Simulation summary

At the DFT-PBEsol level, Bi2HgInSb2 (Pm, No. 6) shows a Debye temperature derived from elastic moduli of 125.4 K.
At the PET-OMat-S (machine-learned potential) level, GeSi3C4 (P-4m2) (+1.5% uniaxial strain along [001]) shows an energy difference ΔE with respect to the unstrained lattice of 2.301 meV per atom and a σ_uniaxial (tensile > 0) of 4.567 GPa.
At the r2SCAN+rVV10 level, monoclinic La2Si2O7(011) grown on tetragonal BaTiO3(110) shows a work of separation of 1.13 J m-2, a shortest nearest-neighbour distance across the interface of 2.10 Å and an interfacial dipole energy of -0.712 eV.
At the DFT-r2SCAN level, Fe7Ta4Si6 (Im-3m, No. 229) shows a Fermi-level DOS including spin-orbit effects of 0.25 per eV per atom and an atomization energy per atom with SOC of 5.65 eV per atom.
At the DFT-HSE06 level, SnGeMoO6 (P4_2nm, No. 102) shows a calculated minimum direct band gap of 1.99 eV.
At the DFT-HSE06 level, RbTlNpF6 (P-31c) shows a calculated E_g of 4.14 eV.
At the BEEF-vdW level, Al4PtGe (P4/mmm, No. 123) shows a density of states within about 0.2 eV of the Fermi energy of 0.244 states/eV per atom.
According to DFT-HSE06, BeCdO2 (I-42d) has a calculated E_g of 2.92 eV.
According to DFT-PBEsol, V2TiSiC4 (Pmm2, No. 25) has a speed of sound (longitudinal, polycrystalline) of 8.548 km s⁻¹, an isotropic aggregate V_S of 4.225 km s⁻¹ and a Debye temperature derived from elastic moduli of 628.6 K.
According to r2SCAN+rVV10 with HSE06 band edges, the ferroelectric orthorhombic HfO2(100)/triclinic HfZrO4(001) [baddeleyite (001)] interface has a valence band offset (HfO2 relative to HfZrO4) of -0.125 eV and a conduction band offset (HfO2 relative to HfZrO4) of 0.548 eV.
At the DFT-PBE level, alpha-Zn2BaAs2 shows a mean atomic volume of 23.7 Å3/atom. Experimentally, it has a volume of 23.19 Å³/atom (diffraction).
At the DFT-r2SCAN level, AgGaSn2 (P4/mmm) shows an Im ε_inter at ħω = 3 eV of 11 and an Im ε_inter at ħω = 5 eV of 2.3.
At the DFT-r2SCAN level, phi-AgIn2 (I4/mcm) shows a mean atomic volume of 22.4 Å3/atom. Measurements on it find a volume of 22.17 Å³/atom (diffraction).
According to r2SCAN+rVV10, amorphous Al0.68Ti0.2Si0.12O1.66 (remark: a learned potential made the glass; this method failed its lab check; its conductivities tend to be low) has an Allen-Feldman thermal conductivity at 600 K of 1.63 W/m·K.
According to r2SCAN+DMFT on the frontier bands at 600 K, samarium chromite (Pnma, No. 62) (remark: 4f moments left out) has an instantaneous local magnetic moment along one axis from DMFT on the frontier bands of 2.99 μB.
At the r2SCAN+U level, V2MnCs2O6Br2 (Cmm2, No. 35) shows a percent expansion of the a axis for 1% volume expansion of 0.12, a per cent change in b-axis length for a unit-cell volume change of 1 per cent of -0.17 and a Δc/c (%) per 1% ΔV/V of 1.05.
According to DFT-r2SCAN, Bi2SnPd7As2 (I4/mmm, No. 139) has a bulk resistivity times mean free path along the axis where the product is largest of 107 ×10⁻¹⁶ Ω m².
At the r2SCAN+rVV10 with HSE06 band edges level, fluorine incorporated on the selenium sublattice (FSe) in Li2KAsSe4 (I-42m, No. 121) (in the growth regime where the defect forms most readily) shows a charge-state +1 formation energy (E_F at the VB maximum) of 1.15 eV, a charge-state 0 formation energy (E_F at the VB maximum) of 1.55 eV and a charge-state -1 formation energy (E_F at the VB maximum) of 2.66 eV.
At the DFT-r2SCAN level, Ir4ScLa2Sb3 (P-4m2, No. 115) shows an average La Bader charge of 1.59 e, an average Sc Bader charge of 1.52 e, an average Ir Bader charge of -1.28 e and an average Sb Bader charge of 0.14 e.
At the DFT-r2SCAN level, Mn3Ta2Hf (P4/mmm, No. 123) shows a mean atomic volume of 14.6 Å3/atom.
At the DFT-r2SCAN level, neutral interstitial oxygen (O_i) in AgPt3 (C2/m, No. 12) (36-atom supercell) shows a density of states within about 0.4 eV of the Fermi energy of 0.940 states/eV per atom.
At the DFT-r2SCAN level, CuMg3Y (I4mm, No. 107) shows a bulk resistivity times mean free path along the axis where the product is largest of 16.1 ×10⁻¹⁶ Ω m².
According to DFT-r2SCAN, PdCoMg4La2 (Amm2, No. 38) has a DOS(E_F) of 0.51 per eV per atom.
According to GAM, Sn2PbMgTe4 (P2/m, No. 10) has a calculated E_g of 0.24 eV.